* Zr2CuC (Cmcm): r2SCAN rigidity modulus 39.8 GPa, E 110 GPa, Poisson coefficient 0.38, calculated density 6.88 g cm⁻³, bulk modulus B 152 GPa, elastic anisotropy index Aᵁ 18
* V4MnRu3 (P4/mmm): r2SCAN rigidity modulus 101 GPa, E 257 GPa, Poisson coefficient 0.27, calculated density 8.75 g cm⁻³, bulk modulus B 185 GPa, elastic anisotropy index Aᵁ 0.00
* Sr4PtO6 (R-3c): r2SCAN rigidity modulus 54.8 GPa, E 140 GPa, Poisson coefficient 0.28, calculated density 6.52 g cm⁻³, bulk modulus B 104 GPa, elastic anisotropy index Aᵁ 0.22
* ThAs (Fm-3m): r2SCAN+rVV10 rigidity modulus 52.1 GPa, E 135 GPa, Poisson coefficient 0.29, calculated density 9.48 g cm⁻³, bulk modulus B 109 GPa, elastic anisotropy index Aᵁ 2.8; vs observed: bulk modulus 118 GPa (high-pressure X-ray diffraction)
* AgAlBr4 (I-4): r2SCAN+rVV10 rigidity modulus 5 GPa, E 13 GPa
* Sc2Zr3Si3 (P63/mcm): r2SCAN rigidity modulus 89 GPa, E 213 GPa
* Ta3VCr8 (P3m1): r2SCAN rigidity modulus 84.8 GPa, E 229 GPa, Poisson coefficient 0.35, calculated density 10.5 g cm⁻³, bulk modulus B 255 GPa, elastic anisotropy index Aᵁ 0.13
* La4Ga2O9 (P21/c): r2SCAN rigidity modulus 49 GPa, E 129 GPa
* Sr3Mg4Au4 (Immm): r2SCAN rigidity modulus 20.1 GPa, E 53.2 GPa, Poisson coefficient 0.32, calculated density 6.93 g cm⁻³, bulk modulus B 48.9 GPa, elastic anisotropy index Aᵁ 0.98
* Li2HfMoO6 (Pc): r2SCAN rigidity modulus 61 GPa, E 148 GPa
* Mo3Al2Si4 (C2): r2SCAN rigidity modulus 147 GPa, E 355 GPa, Poisson coefficient 0.20, calculated density 6.04 g cm⁻³, bulk modulus B 199 GPa, elastic anisotropy index Aᵁ 0.06
* KNiAu3(CN)6 (P312): r2SCAN rigidity modulus 12.9 GPa, E 34.7 GPa, Poisson coefficient 0.34, calculated density 4.55 g cm⁻³, bulk modulus B 18.2 GPa, elastic anisotropy index Aᵁ 14